[PBEsol with spin–orbit coupling] hexagonal SnNbS2 (P63/mmc): ρa(300 K) = 22 μΩ·cm, c-axis resistivity at 300 K = 66 μΩ·cm
[DFT-r2SCAN] ScSi2 (I41/amd): ρa(300 K) = 18 μΩ·cm, c-axis resistivity at 300 K = 76 μΩ·cm
[DFT-r2SCAN] tetragonal SrPdGe3 (I4mm): ρa(300 K) = 18 μΩ·cm, c-axis resistivity at 300 K = 34 μΩ·cm
[DFT-r2SCAN] Sc5SiS4 (I4/m): ρa(300 K) = 24 μΩ·cm, c-axis resistivity at 300 K = 19 μΩ·cm
[PBEsol with spin–orbit coupling] hexagonal YHg3 (P63/mmc): ρa(300 K) = 32 μΩ·cm, c-axis resistivity at 300 K = 34 μΩ·cm
[DFT-PBEsol] GdNiGe2 (Cmcm): ρa(300 K) = 22 μΩ·cm, ρ (I ∥ b) at 300 K = 53 μΩ·cm, c-axis resistivity at 300 K = 23 μΩ·cm
[DFT-r2SCAN] orthorhombic TbNiGe3 (Cmmm): ρa(300 K) = 20 μΩ·cm, ρ (I ∥ b) at 300 K = 86 μΩ·cm, c-axis resistivity at 300 K = 24 μΩ·cm
[DFT-r2SCAN] tetragonal Ca2Cu6P5 (I4/mmm): ρa(300 K) = 33 μΩ·cm, c-axis resistivity at 300 K = 58 μΩ·cm [observed: resistivity 9 μΩ cm (roughly, at room temperature, by a four-probe method, on a polycrystal)]
[DFT-r2SCAN] orthorhombic La2Mg4NiCu (Amm2): ρa(300 K) = 49 μΩ·cm, ρ (I ∥ b) at 300 K = 30 μΩ·cm, c-axis resistivity at 300 K = 71 μΩ·cm
[DFT-r2SCAN] orthorhombic RhPdGe2 (Pmc21): ρa(300 K) = 27 μΩ·cm, ρ (I ∥ b) at 300 K = 83 μΩ·cm, c-axis resistivity at 300 K = 56 μΩ·cm
[DFT-r2SCAN] hexagonal Ca2ZrIr3 (P63/mmc): ρa(300 K) = 130 μΩ·cm, c-axis resistivity at 300 K = 65 μΩ·cm